TaAl in P63/mmc by DFT (PBEsol) -> lowest optical phonon at the zone centre (negative if imaginary) 77.10 cm⁻¹, mean linear thermal expansion coefficient at 300 K 6.695 10⁻⁶/K, thermal expansion coefficient across the c axis at 300 K 6.986 10⁻⁶/K, thermal expansion coefficient along the c axis at 300 K 6.113 10⁻⁶/K, mean Grüneisen parameter at 300 K 1.448, heat capacity at constant pressure at 300 K 46.86 J/(mol K); vs lab value: TaAl (phase not stated): linear thermal expansion coefficient = 11.43 10⁻⁶/K
LaCuSn in F-43m by PET-OMAD-S (machine-learned potential) -> lowest optical phonon at the zone centre (negative if imaginary) 131.7 cm⁻¹, mean linear thermal expansion coefficient at 300 K 14.31 10⁻⁶/K, mean Grüneisen parameter at 300 K 1.861, heat capacity at constant pressure at 300 K 74.70 J/(mol K), entropy at 298.15 K 129.21 J/(mol K)
GeSi5C6 in Pmm2 by DFT (PBEsol) -> lowest optical phonon at the zone centre (negative if imaginary) 169.8 cm⁻¹, mean linear thermal expansion coefficient at 300 K 2.443 10⁻⁶/K, mean Grüneisen parameter at 300 K 0.712, heat capacity at constant pressure at 300 K 169.9 J/(mol K), entropy at 298.15 K 117.42 J/(mol K)
intermetallic ScZr2Al in P4/mmm by DFT (r2SCAN) -> lowest optical phonon at the zone centre (negative if imaginary) 113.7 cm⁻¹, mean linear thermal expansion coefficient at 300 K 8.193 10⁻⁶/K, mean Grüneisen parameter at 300 K 1.145, heat capacity at constant pressure at 300 K 97.60 J/(mol K), entropy at 298.15 K 133.84 J/(mol K)
Ba2AsCl in R-3m by DFT (PBEsol) -> lowest optical phonon at the zone centre (negative if imaginary) 74.02 cm⁻¹, mean linear thermal expansion coefficient at 300 K 22.15 10⁻⁶/K, mean Grüneisen parameter at 300 K 1.572, heat capacity at constant pressure at 300 K 100.92 J/(mol K), entropy at 298.15 K 184.04 J/(mol K)
chalcopyrite CuGaSe2 in I-42d by PET-OMAD-S (machine-learned potential) -> lowest optical phonon at the zone centre (negative if imaginary) 59.91 cm⁻¹, mean linear thermal expansion coefficient at 300 K 8.086 10⁻⁶/K, mean Grüneisen parameter at 300 K 0.888, heat capacity at constant pressure at 300 K 95.20 J/(mol K), entropy at 298.15 K 147.56 J/(mol K); vs lab value: linear thermal expansion coefficient = 5 10⁻⁶/K (chalcopyrite, along c)
MgZnO2 in P-4m2 by PET-OMAD-S (machine-learned potential) -> lowest optical phonon at the zone centre (negative if imaginary) 174.5 cm⁻¹, mean linear thermal expansion coefficient at 300 K 4.041 10⁻⁶/K, mean Grüneisen parameter at 300 K 0.577, heat capacity at constant pressure at 300 K 77.44 J/(mol K), entropy at 298.15 K 76.80 J/(mol K)
GaAl2NAs2 in Imm2 by DFT (PBEsol) -> lowest optical phonon at the zone centre (negative if imaginary) 84.49 cm⁻¹, mean linear thermal expansion coefficient at 300 K 6.237 10⁻⁶/K, mean Grüneisen parameter at 300 K 0.872, heat capacity at constant pressure at 300 K 127.02 J/(mol K), entropy at 298.15 K 152.46 J/(mol K)
intermetallic CoAl4 in I4/mmm by PET-OMAD-S (machine-learned potential) -> lowest optical phonon at the zone centre (negative if imaginary) 85.31 cm⁻¹, mean linear thermal expansion coefficient at 300 K 15.79 10⁻⁶/K, mean Grüneisen parameter at 300 K 1.790, heat capacity at constant pressure at 300 K 114.15 J/(mol K), entropy at 298.15 K 122.75 J/(mol K)
tantalum titanium carbide TaTiC2 in Pmmn by PET-OMAD-S (machine-learned potential) -> lowest optical phonon at the zone centre (negative if imaginary) 125.8 cm⁻¹, mean linear thermal expansion coefficient at 300 K 6.488 10⁻⁶/K, mean Grüneisen parameter at 300 K 1.825, heat capacity at constant pressure at 300 K 71.80 J/(mol K), entropy at 298.15 K 67.00 J/(mol K)
CuInSe2 in P3m1 by DFT (PBEsol) -> lowest optical phonon at the zone centre (negative if imaginary) 29.39 cm⁻¹, mean linear thermal expansion coefficient at 300 K 7.091 10⁻⁶/K, thermal expansion coefficient across the c axis at 300 K 7.085 10⁻⁶/K, thermal expansion coefficient along the c axis at 300 K 7.104 10⁻⁶/K, mean Grüneisen parameter at 300 K 0.763, heat capacity at constant pressure at 300 K 96.24 J/(mol K); vs lab value: CuInSe2 (I-42d): linear thermal expansion coefficient = 6.6 10⁻⁶/K, linear thermal expansion coefficient = 9.15 10⁻⁶/K (in the basal plane, 300 K, powder X-ray diffraction), linear thermal expansion coefficient = 7.89 10⁻⁶/K (along c, 273 K)
magnesium titanium oxide MgTiO3 in C2/m by PET-OMAD-S (machine-learned potential) -> lowest optical phonon at the zone centre (negative if imaginary) 114.5 cm⁻¹, mean linear thermal expansion coefficient at 300 K 9.430 10⁻⁶/K, mean Grüneisen parameter at 300 K 1.248, heat capacity at constant pressure at 300 K 93.10 J/(mol K), entropy at 298.15 K 84.65 J/(mol K); vs lab value: MgTiO3 (R-3): linear thermal expansion coefficient = 9.2 10⁻⁶/K (313 to 673 K, commercial dielectric ceramic grade), heat capacity = 91.88 J/(mol K) (298 K), standard entropy = 74.52 J/(mol K) (298 K)
zirconium telluride ZrTe4 in P4/mcc by PET-OMAD-S (machine-learned potential) -> lowest optical phonon at the zone centre (negative if imaginary) 58.61 cm⁻¹, mean linear thermal expansion coefficient at 300 K 9.134 10⁻⁶/K, mean Grüneisen parameter at 300 K 0.654, heat capacity at constant pressure at 300 K 121.80 J/(mol K), entropy at 298.15 K 213.05 J/(mol K)
indium gallium aluminum antimonide InGaAlSb3 in Cm by DFT (r2SCAN) -> lowest optical phonon at the zone centre (negative if imaginary) 50.02 cm⁻¹, mean linear thermal expansion coefficient at 300 K 5.205 10⁻⁶/K, mean Grüneisen parameter at 300 K 0.639, heat capacity at constant pressure at 300 K 141.78 J/(mol K), entropy at 298.15 K 229.38 J/(mol K)
intermetallic TiTaMo2 in Fm-3m by PET-OMAD-S (machine-learned potential) -> lowest optical phonon at the zone centre (negative if imaginary) 156.0 cm⁻¹, mean linear thermal expansion coefficient at 300 K 7.530 10⁻⁶/K, mean Grüneisen parameter at 300 K 1.706, heat capacity at constant pressure at 300 K 95.20 J/(mol K), entropy at 298.15 K 130.76 J/(mol K)
zirconium sulfide ZrS2 in P2_1/m by PET-OMAD-S (machine-learned potential) -> lowest optical phonon at the zone centre (negative if imaginary) 103.0 cm⁻¹, mean linear thermal expansion coefficient at 300 K 9.938 10⁻⁶/K, mean Grüneisen parameter at 300 K 1.206, heat capacity at constant pressure at 300 K 67.98 J/(mol K), entropy at 298.15 K 80.25 J/(mol K); vs lab value: ZrS2 (P-3m1): linear thermal expansion coefficient = 11.7 10⁻⁶/K (300 to 1273 K), heat capacity = 68.8 J/(mol K) (298 K), standard entropy = 18.7 cal/(mol K) (298 K)
intermetallic RuCuAl2 in Fm-3m by DFT (r2SCAN) -> lowest optical phonon at the zone centre (negative if imaginary) 161.3 cm⁻¹, mean linear thermal expansion coefficient at 300 K 10.56 10⁻⁶/K, mean Grüneisen parameter at 300 K 1.966, heat capacity at constant pressure at 300 K 92.72 J/(mol K), entropy at 298.15 K 111.20 J/(mol K)
gold oxide Au2O3 in Fdd2 by DFT (r2SCAN) -> lowest optical phonon at the zone centre (negative if imaginary) 90.32 cm⁻¹, mean linear thermal expansion coefficient at 300 K 5.420 10⁻⁶/K, mean Grüneisen parameter at 300 K 0.630, heat capacity at constant pressure at 300 K 95.40 J/(mol K), entropy at 298.15 K 107.25 J/(mol K); vs lab value: heat capacity = 114.01 J/(mol K) (298 K), standard entropy = 125 J/(mol K) (298 K)
barium beryllium silicide BaBeSi in Pnma by PET-OMAD-S (machine-learned potential) -> lowest optical phonon at the zone centre (negative if imaginary) 50.95 cm⁻¹, mean linear thermal expansion coefficient at 300 K 11.53 10⁻⁶/K, mean Grüneisen parameter at 300 K 0.933, heat capacity at constant pressure at 300 K 65.58 J/(mol K), entropy at 298.15 K 91.35 J/(mol K)
intermetallic MoIr2Al in P4/mmm by PET-OMAD-S (machine-learned potential) -> lowest optical phonon at the zone centre (negative if imaginary) 110.1 cm⁻¹, mean linear thermal expansion coefficient at 300 K 7.696 10⁻⁶/K, mean Grüneisen parameter at 300 K 2.275, heat capacity at constant pressure at 300 K 93.20 J/(mol K), entropy at 298.15 K 121.40 J/(mol K)
silver thallium telluride AgTlTe in Pnma by DFT (PBEsol) -> lowest optical phonon at the zone centre (negative if imaginary) 24.44 cm⁻¹, mean linear thermal expansion coefficient at 300 K 22.52 10⁻⁶/K, mean Grüneisen parameter at 300 K 2.014, heat capacity at constant pressure at 300 K 76.98 J/(mol K), entropy at 298.15 K 170.46 J/(mol K); vs lab value: standard entropy = 169 J/(mol K) (the lower of two values that differ by 6%, at 298 K, by electromotive force measurements)
CaTlN in P4/nmm by DFT (PBEsol) -> lowest optical phonon at the zone centre (negative if imaginary) 77.08 cm⁻¹, mean linear thermal expansion coefficient at 300 K 16.23 10⁻⁶/K, mean Grüneisen parameter at 300 K 1.613, heat capacity at constant pressure at 300 K 69.27 J/(mol K), entropy at 298.15 K 97.98 J/(mol K)
GaAsO4 in I-4 by PET-OMAD-S (machine-learned potential) -> lowest optical phonon at the zone centre (negative if imaginary) 142.8 cm⁻¹, mean linear thermal expansion coefficient at 300 K 4.061 10⁻⁶/K, mean Grüneisen parameter at 300 K 0.157, heat capacity at constant pressure at 300 K 107.94 J/(mol K), entropy at 298.15 K 124.32 J/(mol K); vs lab value: GaAsO4 (P3121): heat capacity = 118.26 J/(mol K) (298 K)
tantalum ruthenium arsenide TaRuAs in F-43m by PET-OMAD-S (machine-learned potential) -> lowest optical phonon at the zone centre (negative if imaginary) 172.7 cm⁻¹, mean linear thermal expansion coefficient at 300 K 7.262 10⁻⁶/K, mean Grüneisen parameter at 300 K 1.681, heat capacity at constant pressure at 300 K 71.01 J/(mol K), entropy at 298.15 K 95.37 J/(mol K)